Simulation summary

According to r2SCAN with HSE06 band edges, Li_Mg in HfMg2O4 in C2/m (remark: further charges may be stable) has an acceptor ionization energy (0/−1) of 1.36 eV and an Ec − ε(0/−1) of 4.13 eV.

At the r²SCAN level, Mg3RuY4 in P4/mmm shows a volume of 25.7 Å³/atom.

According to r²SCAN, the AlFe2Mo (111) surface in Fm-3m has a surface energy per unit area of 2.65 J/m^2.

At the r²SCAN level, O5Pb2W in C2/m shows an E above hull of 5 meV per atom, an E_coh of 5.35 eV/atom, a density ρ of 7.98 g/cm³ and a formation energy E_f calculated with spin–orbit coupling (SOC) of -1.791 eV/atom.

According to r2SCAN+rVV10, As10Te3 in R-3m has a C11 of 122 GPa, a C12 of 35.7 GPa, a C13 of 28.7 GPa, a C33 of 30.4 GPa, a C44 of 27.2 GPa and a C14 of 16.9 GPa.

At the CHGNet 0.3.0+D3(BJ) (machine-learned potential) level, F3O3Rb3W in R3 shows a lowest ω_opt(Γ) (< 0 if imaginary) of 50.47 1/cm.

According to r²SCAN, the (101) surface of Fe4Ga in I4/m (ending in Fe over Ga and, on the other side, ending in Fe over Fe, Fe and Ga) has an averaged surface energy E_surf of 2.24 J/m^2 and an azimuthally averaged mean surface stress (tensile > 0) of 1.4 N/m.

According to r²SCAN, MnPd8Te2 in C2/m has a compression modulus of 132 GPa.

At the r²SCAN level, CaCuGe2O6 in P2_1/c (at 300 K) shows a κL along a of 3.3 W m-1 K-1, a phonon thermal conductivity along b of 3.1 W m-1 K-1 and a c-axis phonon thermal conductivity kph of 4.2 W m-1 K-1.

At the AM05 level, BaZrN2 in R-3m shows a density of electronic states g(E) within roughly 0.2 eV on either side of the Fermi level of 0.172 states/eV per atom and a Fermi-surface average of vF of 2.854 10⁵ m/s.

At the r2SCAN with HSE06 band edges level, As_C in 3C-CSi in F-43m (in the growth that favours it most) (remark: further charges may be stable) shows an E_f(q = +1, EF = E_VBM) of 1.20 eV and an E_f(q = 0, EF = E_VBM) of 3.39 eV.

At the HSE06 level, α-AlNaO2 shows a computed direct band gap of 6.86 eV.

At the the study of a defect in HSE06 (with r2SCAN+rVV10's lattice and size correction) level, V_S in SSeW in P-3m1 shows a depth of the deepest anion vacancy level from the nearest band edge (HSE06) of 0.24 eV.

At the r²SCAN level, Ag2FeGeSe4 in Pmn2_1 shows a total magnetic moment per atom of 0.00 Bohr magnetons per atom.

According to r²SCAN, Zn2O in P21 has a volume of 13.0 Å³/atom.

At the GGA-PBEsol level, Ti2W2Ru in I4/mmm shows a lowest ω_opt(Γ) (< 0 if imaginary) of 114.5 1/cm.

At the r²SCAN level, F5GdRa in C2/c shows a Gd-site μ_spin magnitude (incl. SOC) of 6.84 μ_B and a net μ_spin (SOC) of 6.97 μB per formula unit.

At the r²SCAN level, Al32N31Sb in P-43m shows a heat of formation of -1.46 eV/atom.

According to r²SCAN, PuPt5 in F-43m has a Pu 6d orbital occupancy per atom of 2.8, an EF-referenced center of mass of the occupied Pu 6d partial DOS of -3.28 eV, a Pu 5f orbital occupancy per atom of 5.1, an EF-referenced center of mass of the occupied Pu 5f partial DOS of -1.38 eV, a Pt 5d orbital occupancy per atom of 8.9 and an EF-referenced center of mass of the occupied Pt 5d partial DOS of -3.01 eV.

According to GFN1-xTB (tight binding), InGa3P3As in Amm2 (+0.5% uniaxial strain along [001]) has a volume of 23.4 Å³/atom.

According to r²SCAN, CsAuF6 in R-3 (-3% biaxial strain in the (10-10) plane) has a c of 7.732 Å, a density ρ of 5.397 g/cm³, a mean nearest-neighbour distance of 2.051 Å, a shortest F nearest-neighbour distance of 1.909 Å, a largest F–ligand distance in the first coordination shell of 1.911 Å and a lattice strain Δd/d0 of the (10-10) planes of 1.937 %. In experiments on unstrained CsAuF6 (R-3), c = 8 Å (powder XRD).

According to r²SCAN, C3NZr4 in Pm-3m has an ε2^inter(0.5 eV) of 26, an ε2^inter(0.75 eV) of 19, an ε2^inter(1 eV) of 9.5, an ε2^inter(1.25 eV) of 7.7, an ε2^inter(1.5 eV) of 8.7 and an ε2^inter(2 eV) of 9.1.

According to HSE06, Mn_Co in C2Ca2CoN2 in C2/c (1 in 4) has a density of electronic states g(E) within roughly 0.4 eV on either side of the Fermi level of 0.086 states/eV per atom, a degree of spin polarisation around EF of 85.86 %, a M_tot per cell of 2 μ_B and a largest atomic spin magnetic moment of 0.990 μ_B.

According to r²SCAN, Er4FNa5O16Si4 in I-4 has a modulus of elasticity in shear of 58.4 GPa, a Young modulus of 151 GPa, a Poisson's coefficient ν of 0.30, a density ρ of 5.53 g/cm³, a bulk modulus of 123 GPa and an A^U of 0.14.

According to r²SCAN, NiAs on 3C-SiC(001) has an interfacial energy γ of 1.37 J/m^2.

At the rVV10 level, At8BeZn3 in C2 shows a highest Γ-point phonon frequency of the simulation cell of 363.5 1/cm and an enthalpy of mixing ΔH_mix from the Ibam end members BeAt2 and ZnAt2 of 4.854 meV per atom.

According to r2SCAN+U, MgInCrO4 in P4122 has a vib. free energy (50 K) of 70 meV per atom, a vib. free energy (100 K) of 70 meV per atom, a vib. free energy (200 K) of 63 meV per atom, a vib. free energy (298 K) of 50 meV per atom, a vib. free energy (600 K) of -27 meV per atom and a vib. free energy (1000 K) of -183 meV per atom.

At the r²SCAN level, Ru2ZnZr3 in P4/mmm shows a first-neighbor distance r(Zr–Ru) of 2.82 Å and a first-neighbor distance r(Zr–Zn) of 2.87 Å.

According to r²SCAN, InLaPt in P-62m has a C11 of 129 GPa, a C12 of 63.4 GPa, a C13 of 84.6 GPa, a C33 of 122 GPa and a C44 of 42.3 GPa.

At the r²SCAN level, Cl3GaLi in Pnma shows a √⟨u_a²⟩ of Cl at 298 K of 0.161 Å, a root mean square displacement (RMSD) of Cl along the crystallographic b axis at 298 K of 0.154 Å and a Cl c-axis RMS displacement at 298 K of 0.148 Å.

At the r2SCAN with HSE06 band edges level, V_Hg in BeHgSe2 in Pna2_1 (remark: further charges may be stable) shows an ε(+2/0) − Ev of 0.32 eV, an Ec − ε(+2/0) of 1.60 eV, an ε(−1/−2) − Ev of 0.68 eV and an Ec − ε(−1/−2) of 1.24 eV.

At the r²SCAN level, Ag2F8KPt in P-1 shows a first-neighbor distance r(Pt–F) of 1.95 Å, a first-neighbor distance r(Ag–F) of 2.18 Å and a first-neighbor distance r(K–F) of 2.60 Å.